First-principles data

| Formula | Space group | Case | experimental value | Method | Remark | Net magnetic moment [μB per atom] |
|---|---|---|---|---|---|---|
| natalyite (VNaSi2O6) | - | - | - | MS2 | - | 0.2 |
| T′-lanthanum cuprate | I4/mmm, #139 | - | - | r2SCAN | - | 0.0 |
| Ga3RuMg2 | P63/mmc, #194 | - | - | r2SCAN | - | 0.1 |
| Zn2Au2Co2ZrHf | P-4m2, #115 | - | - | r2SCAN | - | 0.4 |
| Pt2B | P63/mmc, #194 | - | - | rev-vdW-DF2 | - | 0.0 |
| Cd3MnMg4S4Te4 | Cm, #8 | +4.5% uniaxial strain along [010] | - | PBEsol | - | 0.3 |
| PdSr3O4 | Pbam, #55 | - | - | r2SCAN | - | 0.0 |
| YLa4Ca | P4/mmm, #123 | - | - | r2SCAN | - | 0.0 |
| calcium pyrophosphate | C2/c, #15 | - | - | r2SCAN+rVV10 | - | 0.0 |
| UCaCsBr6 | P-31c, #163 | - | - | r2SCAN+U | - | 0.3 |
| C6H15Cl3CuN2O | Pna21, #33 | at 1.5 GPa | - | B1WC | - | 0.0 |
| Al5Co6Si | Cmmm, #65 | - | - | r2SCAN | - | 0.2 |
| MnSnB2O6 | R-3, #148 | - | saturation moment per atom 0.502 μB (powder, in a saturating field, 1.8 K, saturation magnetization in fields up to 14 T) | r2SCAN+U | - | 0.0 |
| NiPt5 | P4/mmm, #123 | spins alternating (110) planes | - | HSE06 | doubtful | 0.0 |
| Pd2Rh3Fe2 | Cmmm, #65 | - | - | r2SCAN | - | 0.0 |
| AlBi2RuO6 | R-3, #148 | - | - | BEEF-vdW | - | 0.1 |
| FeMn4Ge3 | P-31m, #162 | - | Mn0.8Fe0.2Ge0.6 (alloy, P63/mcm): saturation moment per atom 1.469 μB (saturation moment per metal atom) | r2SCAN | - | 1.9 |
| Sb2B3N3TeBr | P321, #150 | - | - | r2SCAN+rVV10 | - | 0.0 |
| SnCoO4 | Pbcn, #60 | - | - | r2SCAN+U | - | 0.0 |
| Cs3PuO4(OH)2·H2O | P21/c, #14 | - | - | r2SCAN+U | - | 0.1 |
| Pt9MnHf2 | P4/mmm, #123 | - | - | PBEsol | - | 0.4 |
| MnRuIr2 | P4/mmm | - | - | r2SCAN | - | 0.0 |
| BaZr2F10 | C2/c | - | - | r2SCAN | - | 0.0 |
| Cd(SH)Br | Pmn21 | - | - | r2SCAN+rVV10 | - | 0.0 |
| full-Heusler Co2MnSi | - | +1% biaxial strain in the (001) plane | unstrained Co2MnSi (Fm-3m): saturation moment per atom 1.225 μB | LDA | - | 1.2 |
| Cu2RbP2S6 | P-1, #2 | - | - | r2SCAN+rVV10 | - | 0.0 |
| CuYO3 | P63cm, #185 | - | - | r2SCAN | - | 0.0 |
| SnPt2Pu2 | P4/mbm, #127 | - | - | r2SCAN | - | 2.0 |
| VSr2GeO6 | Fm-3m, #225 | +1.5% shear strain between [001] and [110] | - | r2SCAN | - | 0.1 |
| MoZn3O6 | P-421m, #113 | - | - | r2SCAN | - | 0.0 |
| Al2Ga3La2Ba | R-3m, #166 | - | - | r2SCAN+rVV10 | - | 0.0 |
| orthorhombic lithium thiogallate | - | - | - | r2SCAN | - | 0.0 |